Calculated properties

AgAlP2S6 (Fdd2), F_S center, 16b position, fractional coordinates 0.03, 0.27, 0.66, optimal growth conditions for forming the defect | r2SCAN with HSE06 band edges | formation energy with the Fermi level at midgap: 1.59 eV
strontium zinc oxide SrZnO2 (R-3m) | r²SCAN | elastic stiffness constant C11: 85.3 GPa | elastic stiffness constant C12: 35.2 GPa | elastic stiffness constant C13: 51.3 GPa | elastic stiffness constant C33: 194 GPa | elastic stiffness constant C44: 3.2 GPa | elastic stiffness constant C14: -2.8 GPa
cobalt nickel silicide Co2NiSi2 (P4/mbm) | r²SCAN | DOS(EF): 0.54 per eV per atom
chromium nitride CrN (Immm) | r²SCAN | Pugh's ratio B/G: 1.38 | compressional wave velocity: 9.22 km s⁻¹ | shear sound velocity: 5.59 km s⁻¹ | vm: 6.18 km s⁻¹ | Debye temperature θD: 889 K | amorphous limit of the lattice thermal conductivity: 2.6 W/(m·K)
C4H8N2O3 (P21) | r2SCAN+rVV10 | elastic stiffness constant C11: 67.2 GPa | elastic stiffness constant C12: 15.8 GPa | elastic stiffness constant C13: 18.6 GPa | elastic stiffness constant C22: 28.7 GPa | elastic stiffness constant C23: 15.1 GPa | elastic stiffness constant C33: 98.4 GPa
CaCu2In intermetallic (Fm-3m) | r²SCAN | V/N: 18.3 A^3/atom
Mn2Fe intermetallic (I4/mmm) | r²SCAN | product of resistivity and electron mean free path along the least favourable axis: 188 ×10⁻¹⁶ Ω m²
Ag2Fe2O5S2Sr3 (I4/mmm) | r²SCAN | me* (DOS): 28 m₀ | Nc at 300 K: 3.6e+21 cm^-3 | spacing of the two lowest conduction bands in the spin channel of the CBM: 0.00 eV | effective hole mass: 1.4 m₀ | valence band DOS mass: 5.8 m₀ | NV (300 K): 3.5e+20 cm^-3
Mg2Pd intermetallic (I4/mcm) | PBEsol (remark: doubtful) | density of states within about 0.2 eV of the Fermi energy: 0.259 states/eV per atom
BaCu2Se2 (Pnma) | HSE06+D3 | theoretical lowest direct bandgap: 1.72 eV | ρ_calc: 6.81 g cm⁻³ | formation energy with respect to competing phases: -51 meV per atom; vs observed: band gap 1.63 eV (diffuse reflectance)
CdZn3Se4 (P-4m2) | HSE06 | lowest zone-center optical phonon frequency (negative if imaginary): 47.33 1/cm
silver zinc vanadium oxide AgZn3V4O12 (R-3) | r2SCAN+U | ρ_calc: 5.89 g cm⁻³ | formation energy with respect to competing phases: 127 meV per atom
LiNpSSe (R3m), 237Np Mössbauer effect | r²SCAN | chemical isomer shift of neptunium with respect to NpAl2: 23 mm/s
Rh2In2Ga (P4/mbm) | r²SCAN | average partial charge on rhodium by Bader partitioning: -0.76 e | average partial charge on indium by Bader partitioning: 0.56 e | average partial charge on gallium by Bader partitioning: 0.40 e
PtSnSb (P21/c) | r²SCAN | DOS(EF): 0.32 per eV per atom
AsNbO5 (Pnma) | r²SCAN | band gap pressure coefficient: 28.2 meV/GPa | theoretical ∂Eg/∂(ln V): -3.44 eV | theoretical volume deformation potential of the minimum direct band gap: -3.37 eV | bulk modulus (K): 122 GPa
AlBN2 (Pmn21) | rev-vdW-DF2 | V/N: 8.1 A^3/atom
Ba4YCuW2O12 (P4/mmm) | r2SCAN+SOC (remark: The undoped crystal's own electrons and holes change the coefficient by 10 μV/K or more up to 10²⁰ per cm³ at 300 K, up to 10²¹ at 600 K and up to 10²¹ at 900 K, and the second set's often at heavier doping and lower temperature too. Those values, of which some even have their sign reversed, hang on the gap, and on giving electrons and holes the same relaxation time. r2SCAN usually makes a gap too narrow. HSE06 gives these bands a gap of 1.37 eV) | intrinsic a-axis conductivity per unit relaxation time (σa/τ) at T = 300 K: 0.87 ×10¹⁸ per Ω m s | intrinsic a-axis conductivity per unit relaxation time (σa/τ) at T = 600 K: 5.4 ×10¹⁸ per Ω m s | intrinsic a-axis conductivity per unit relaxation time (σa/τ) at T = 900 K: 11 ×10¹⁸ per Ω m s | undoped electrical conductivity over relaxation time along the c axis at 300 K: 0.030 ×10¹⁸ per Ω m s | undoped electrical conductivity over relaxation time along the c axis at 600 K: 0.42 ×10¹⁸ per Ω m s | undoped electrical conductivity over relaxation time along the c axis at 900 K: 1.1 ×10¹⁸ per Ω m s
NP3Pt2 (P21) | LAK (remark: doubtful: it includes the strain energy of another functional's geometry) | E_form: -0.42 eV/atom
Ga4Al2P3As3 (P-4m2), +4.5% uniaxial strain along [100] | PET-OMat-S (machine-learned potential) | strain-induced change in total energy: 14.45 meV per atom | stress along the uniaxial loading direction (positive for tension): 4.560 GPa
Fe8Co3Pt2Ni3 (Amm2) | PBEsol | lattice parameter along the a axis: 2.590 angstrom | cell length b: 5.129 angstrom | c: 27.79 angstrom | ρ_calc: 10.71 g cm⁻³ | average nearest-neighbor distance ⟨dNN⟩: 2.489 angstrom | minimum first-shell distance around Co: 2.436 angstrom
Ni4Pt7 (P-1) | r²SCAN | modulus of rigidity: 85 GPa | Young's modulus (Y): 227 GPa
ZnNi2O4 (I41/amd) | r2SCAN+U | ρ_calc: 5.93 g cm⁻³ | formation energy with respect to competing phases: -17 meV per atom
CuSe3Te (P-1) | r2SCAN+rVV10 | Cu-site Vzz: 5.10 ×10²¹ V/m² | (Vxx − Vyy)/Vzz at the Cu site: 0.91 | magnitude of the Cu quadrupole coupling constant: 27.1 MHz | highest-frequency Cu NQR line: 15.3 MHz | Te-site Vzz: 28.3 ×10²¹ V/m² | (Vxx − Vyy)/Vzz at the Te site: 0.67